When ordered MoS₀.₅Se₁.₅ in Pm is calculated with rev-vdW-DF2, the formation energy from the elements is -0.65 eV per atom.
We ran DFT (r2SCAN) on Ge4SSeTe2 in P-4m2 (remark: doubtful: it includes the strain energy of another functional's geometry) and found that its formation energy from the elements is 0.14 eV per atom.
We ran DFT (r2SCAN) on PdAu₆In in P6̄m2 and found that its ε″ (interband, 3 eV) is 8.3 and its ε″ (interband, 5 eV) is 5.5.
When Lu₃B₅O₁₂ in Pmna is calculated with DFT (r2SCAN), the average QTAIM charge of Lu is 2.25 e, the average QTAIM charge of B is 2.43 e and the average QTAIM charge of O is -1.58 e.
When Rb₄B₉S₉ in P1̄ is calculated with DFT (r2SCAN), the m_e* (DOS) is 2.6 mₑ, the effective density of states in the conduction band at 300 K is 1.1e+20 per cm³, the energy of the next conduction band above the lowest one is 0.04 eV, the hole effective mass m_h* is 7.4 mₑ, the valence-band density-of-states effective mass is 8.2 mₑ and the effective DOS N_v (T = 300 K) is 5.8e+20 per cm³.
We ran DFT (r2SCAN) on Li₂Au₂GaGe in P6̄m2 and found that its optical dielectric constant (real part, 633 nm) is -9.6 and its imaginary part of the dielectric function at 633 nm is 18.
We ran DFT (r2SCAN) on YPd2Zn4 in P42/mnm and found that its absorption cross section per unit volume of a small sphere in water from 400 to 700 nm is 20 μm²/μm³ and its absorption cross section per unit volume of a small sphere in water from 700 to 1350 nm is 4.7 μm²/μm³.
When Ca₂AuCu₃ in Cm (at the lattice parameters of Ca₂AuZn₃) is calculated with DFT-PBEsol, the λ_e-ph is 0.225 and the electronic MFP λ_e (T = 300 K) is 14.54 nm.
We ran SCAN+rVV10 on the (110) surface of BaPo in Fm3̄m (thickness t = 7.5 Å) and found that its E_vac − E_VBM is 3.68 eV.
When the (0001) surface of Zr8C4O3 in R-3m (slab: large) is calculated with DFT (r2SCAN), the energy of adsorption of CO (r²SCAN meta-GGA) is -3.169 eV.
We ran HSE06 + spin-orbit coupling on mobile holes (h⁺) in cubic vacancy-ordered double perovskite Rb₂SnI₆ and found that its maximum PF/τ at 300 K with a Seebeck coefficient of at least 100 μV/K in magnitude is 6.8 ×10¹⁰ W/(m K² s).
We ran DFT (r2SCAN) on Pt₉Cu₂In in P4/mmm and found that its Drude plasma frequency is 4.68 eV, its root-mean-square Fermi velocity is 3.89 ×10⁵ m/s, its ρλ is 9.70 ×10⁻¹⁶ Ω m², its lowest plasma frequency ω_p is 4.18 eV, its largest principal plasma frequency is 4.91 eV and its ρ_0λ along the best axis is 8.77 ×10⁻¹⁶ Ω m².
We ran r2SCAN + spin-orbit coupling on Ca₃In₂As₄ in Pnnm (remark: The undoped crystal's own electrons and holes change the coefficient by 10 μV/K or more up to 10¹⁸ per cm³ at 900 K, and the second set's often at heavier doping and lower temperature too. Those values hang on the gap, and on giving electrons and holes the same relaxation time. r2SCAN usually makes a gap too narrow. HSE06 gives these bands a gap of 0.82 eV) and found that its 300 K conductivity-to-relaxation-time ratio (undoped) is 3.2e-06 ×10¹⁸ per Ω m s, its 600 K conductivity-to-relaxation-time ratio (undoped) is 0.0041 ×10¹⁸ per Ω m s and its 900 K conductivity-to-relaxation-time ratio (undoped) is 0.062 ×10¹⁸ per Ω m s.
We ran r2SCAN+rVV10 and r2SCAN on α-V2O5 in Pmmn and found that its Fröhlich α (electrons) is 2.80, its e⁻ polaron binding energy is 255 meV, its Fröhlich electron-phonon coupling parameter for holes is 3.10, its polaronic binding energy of a hole is 292 meV and its effective longitudinal optical phonon frequency is 88 meV.
When Pd₅Pt₂Cu₄ in C2/m is calculated with DFT (r2SCAN), the Drude plasma frequency is 3.42 eV, the root-mean-square Fermi velocity is 2.56 ×10⁵ m/s, the ρλ is 13.1 ×10⁻¹⁶ Ω m², the lowest plasma frequency ω_p is 2.82 eV, the largest principal plasma frequency is 3.84 eV and the ρ_0λ along the best axis is 11.0 ×10⁻¹⁶ Ω m².
We ran DFT-PBEsol on ZnSe in R3m (-2% biaxial strain in the (0001) plane) and found that its volume per atom is 21.7 Å^3/atom. Experiment gives unstrained ZnSe (F-43m) a volume of 22.55 Å³/atom (diffraction).
When AgGa(SeO₃)₂ in Pnma is calculated with r2SCAN shifted to the HSE06 gap, the refractive index n along [100] at λ = 589 nm is 1.90, the index of refraction along b at a wavelength of 589 nm is 2.02 and the n_c(589 nm) is 1.96.
When Na4Ga3Ge in Pmm2 is calculated with DFT (r2SCAN) (remark: doubtful: it relaxed to a cell whose proportions differ from the given one's by over 8%), the volume per atom is 26.3 Å^3/atom.
We ran DFT (r2SCAN) on Ca₅C₂Se in Cm (remark: metallic, and in good metals electrons carry most of the heat) and found that its Pugh's ductility index (B/G) is 2.03, its longitudinal acoustic velocity is 4.63 km/s, its transverse sound velocity is 2.53 km/s, its average speed of sound is 2.82 km/s, its Debye characteristic temperature is 273 K and its glass limit of κ_lat is 0.57 W/(m·K).
We ran DFT-PBEsol on AlNb2Mo3 in P2/m and found that its calculated electronic band gap is 0.00 eV.
When Ag₃TaS₃Te in R3m is calculated with hybrid DFT (HSE06), the calculated electronic band gap is 2.56 eV.
When Pd₁₂PtZn₃ in P4/mmm is calculated with DFT (r2SCAN), the ρλ product along the least favorable axis is 10.3 ×10⁻¹⁶ Ω m².
We ran r2SCAN+rVV10 on L12 VRh₃(110) on α-W(110) and found that its work of separation (WoS) is 5.32 J m-2, its shortest interatomic distance across the interface is 2.47 angstrom and its contact potential difference Φ(film) − Φ(substrate) is -0.677 eV.
We ran r2SCAN+U on BiCrO₄ in Fddd and found that its volume per atom is 14.1 Å^3/atom.
When BaSrGeSe₄ in Pm is calculated with DFT (r2SCAN), the average high-frequency dielectric constant is 5.339 and the zero-frequency electronic refractive index (directional average) is 2.311.
We ran DFT (r2SCAN) on BaNiGe₃ in I4mm and found that its shear modulus is 46.3 GPa, its Young's modulus is 116 GPa, its Poisson ratio is 0.25, its ρ is 6.78 g cm⁻³, its bulk modulus is 76.6 GPa and its A^U is 0.08.
When a Sb_W center in Ta₂WMoS₈ in P6̄m2 (substituted fraction x = 1/4) is calculated with PET-OMAD-S (machine-learned potential) (remark: doubtful: it includes the strain energy of another functional's geometry), the energy of substitution is 5.18 eV.
When Tl₂Ba₃I₈ in C2/m is calculated with r2SCAN+rVV10, the formation energy relative to the convex hull is 107 meV atom⁻¹, the atomisation energy per atom is 3.34 eV per atom, the ρ is 4.62 g cm⁻³ and the E_form (SOC) is -1.529 eV per atom.
We ran DFT-PBEsol on a Ta_Sc center (next to 2 In, 2 Mg and 8 Sc) in MgSc₆In in P4/mmm (substituted fraction x = 1/24) and found that its density of states within about 0.4 eV of the Fermi energy is 1.400 states/eV per atom.
We ran r2SCAN+U+rVV10 on the (0001) surface of ilmenite-type MnGeO₃ in R3̄ and found that its semilocal electron affinity χ = E_vac − E_C is 1.88 eV and its surface ionization potential (semilocal DFT) is 4.44 eV.
We ran r2SCAN+rVV10 on CaAuH₃ in R3m and found that its volume per atom is 12.4 Å^3/atom.
We ran r2SCAN+rVV10 on ordered W₀.₅Mo₀.₅Te₂ in Cmm2 (remark: elastically unstable) and found that its elastic modulus c44 is -7.7 GPa, its elastic modulus c55 is 51.4 GPa and its elastic modulus c66 is 22.5 GPa.